Calculated properties

ThCoGa4 (#63)
functional: r²SCAN
volume-normalized absorption cross section of a small nanosphere in water (400–700 nm): 12 μm²/μm³
volume-normalized absorption cross section of a small nanosphere in water (700–1350 nm): 4.2 μm²/μm³

Sc2MgAu4Al (#166)
functional: r²SCAN
colour parameter L*: 77
a* (CIELAB colour): 8
CIELAB yellow-blue coordinate b*: 14
chroma C*: 16

MgCN2 (P63/mmc), (10-12) surface, ending in N over C, from the bulk band edges
functional: HSE
surface ionization potential (IP): 6.69 eV

2H-AlN
functional: HSE
V/N: 10.4 Å^3/atom
experimental value: volume 10.43 Å³/atom (diffraction)

Sr3Cu4Zn2 (#12)
functional: r²SCAN
C11: 71.8 GPa
C12: 26.9 GPa
C13: 23.5 GPa
C22: 89.2 GPa
C23: 43.4 GPa
C33: 61.9 GPa

Sn3PbSe2Te2 (#42)
functional: PET-OMat-S (machine-learned potential)
highest zone-center phonon frequency of the computed cell: 114.2 cm⁻¹
mixing enthalpy with respect to Pmm2 Pb2SeTe and Pmm2 Sn2SeTe: 4.640 meV per atom

SrCaAuBi (#216)
functional: N12
bulk elastic modulus: 40 GPa

bismuth (0001) on a tungsten trioxide (−101) (monoclinic tungsten trioxide type) substrate
functional: r2SCAN+rVV10
interfacial distance: 1.74 Å

Zr4IrCu (#123)
functional: r²SCAN
n(Zr 4d) per atom summed over filled states: 3.1
occupied Zr 4d band centre relative to E_F: -1.80 eV
n(Ir 5d) per atom summed over filled states: 8.0
occupied Ir 5d band centre relative to E_F: -3.32 eV
n(Cu 3d) per atom summed over filled states: 9.7
occupied Cu 3d band centre relative to E_F: -3.32 eV

Immm Li2PdO2(001) on I-42m Zr3GeO8(101)
functional: r2SCAN+rVV10 with HSE06 band edges
valence band offset of the film with respect to the substrate: 1.13 eV
conduction band offset of the film with respect to the substrate: -1.33 eV

Cmce potassium peroxide (111) on R-3 ZnPtF6 (01-12)
functional: r2SCAN+rVV10
work of separation: 1.08 J/m^2
shortest distance across the interface: 2.39 Å
dipole potential step across the interface: -4.69 eV

BaAl4O7 (#31)
functional: r²SCAN
powder SHG coefficient: 0.10 pm/V
d_max for E(2ω) ∥ E(ω): 0.15 pm/V

Cu2ZrSeS2 (C2/m)
functional: HSE06 + spin-orbit coupling
undoped thermopower at 600 K with ∇T along the direction of best electrical conduction: 47 μV K⁻¹
900 K undoped thermopower along the axis of second-highest σ: 314 μV K⁻¹
600 K undoped thermopower along the axis of third-highest σ: 17 μV K⁻¹

HoOCl (#129), holes
functional: HSE
Seebeck coefficient at 900 K and a carrier concentration of 1e+18 cm⁻³: 846 μV K⁻¹
Seebeck coefficient at 900 K and a carrier concentration of 1e+19 cm⁻³: 648 μV K⁻¹
Seebeck coefficient at 900 K and a carrier concentration of 1e+20 cm⁻³: 450 μV K⁻¹
Seebeck coefficient at 900 K and a carrier concentration of 1e+21 cm⁻³: 258 μV K⁻¹

KCuRhBr6 (#5)
functional: r2SCAN+rVV10
total magnetic moment per atom: 0.11 μB/atom

Ba5C2F2 (#12)
functional: r²SCAN
V/N: 33.3 Å^3/atom